Computed values

Formula	Space group	Case	Theory	Result	experiment
Lu2InH	I-4m2	-	r2SCAN meta-GGA	calculated bandgap 0.00 eV	-
ordered CaZr0.5Ti0.5O3	Amm2	on the lattice of Pb2ZrTiO6	DFT (PBEsol)	calculated E_g^dir 3.406 eV	-
CoAlO3	R3c	-	HSE06 hybrid DFT	calculated bandgap 3.89 eV	-
CsY3Zn4Se2	R-3m	-	r2SCAN meta-GGA	mass density 5.36 g/cm3; formation energy ΔE_cp relative to the most competing phases 41 meV per atom; cohesion energy 3.44 eV/atom; D(E_F) 0.41 per eV per atom	-
PrPdIn5	P4/mmm	-	a learned potential, Reuss's bound at 300 K, on a structure that the potential relaxed and DFT didn't	MLIP-predicted bulk modulus (Reuss average) at room temperature 69.1 GPa	-
BaAlGeH	P3m1	-1% biaxial strain in the (0001) plane	DFT (PBEsol)	cell volume per atom 20.5 Å³ per atom	unstrained BaAlGeH (P3m1): volume 21.32 Å³/atom (300 K, diffraction)
CaCo5	P6/mmm	-	r2SCAN meta-GGA	formation enthalpy 0.08 eV/atom	-
Sb2Se2Te	R3m	isolated sheet, 3 layers	PBE+D3	cleavage energy E_cl 0.39 J m-2	-
TmPaO4	P4/mmm	-	r2SCAN meta-GGA	formation enthalpy -4.06 eV/atom	-
Cs2LiInCl6	P-3m1	-	r2SCAN+rVV10	formation enthalpy -2.04 eV/atom	-
CsRb2TlSe2	Pmn21	-	r2SCAN+rVV10	mass density 5.05 g/cm3; cohesion energy 2.79 eV/atom	-
TiCu2Al	P4mm	-	DFT (PBE)	electronic density of states near the Fermi level (within about 0.2 eV) 0.611 states/eV per atom; mean carrier speed at the Fermi energy 3.642 10⁵ m/s	-
CsI	Fm-3m	-	DFT (PBEsol)	c44 2.13 GPa; Poisson's ratio ν_H in the Hill approximation 0.307; longitudinal wave velocity of the polycrystalline aggregate 2.035 km/s; aggregate shear-wave velocity V_S 1.074 km/s; Debye temperature from elastic constants 93.50 K	CsI (CsCl type, Pm-3m): Poisson's ratio 0.26, longitudinal speed of sound 2.225 km/s (286 K, Hill average of single-crystal elastic constants, ultrasonic pulse), transverse speed of sound 1.276 km/s (286 K, Hill average of single-crystal elastic constants, ultrasonic pulse); CsI (Pm-3m): Debye temperature 124 K (single crystal, calorimetric, specific heat at 1.7-20 K)
Ba2LaTaO6	R-3	-	r2SCAN meta-GGA	formation enthalpy -3.38 eV/atom	-
Cs2Sn2O3	C2/c	-	r2SCAN+rVV10, averaged at 300 K	average effective mass of holes 0.32 m_0	-
LiBaPo3	C2/c	-	the learned potential PET-MAD, at its own relaxed structure and not DFT's	mean atomic volume of the MLFF-optimized structure 39.74 Å³ per atom; formation energy ΔE_f with structures relaxed and evaluated by a machine-learned interatomic potential -0.981 eV/atom	-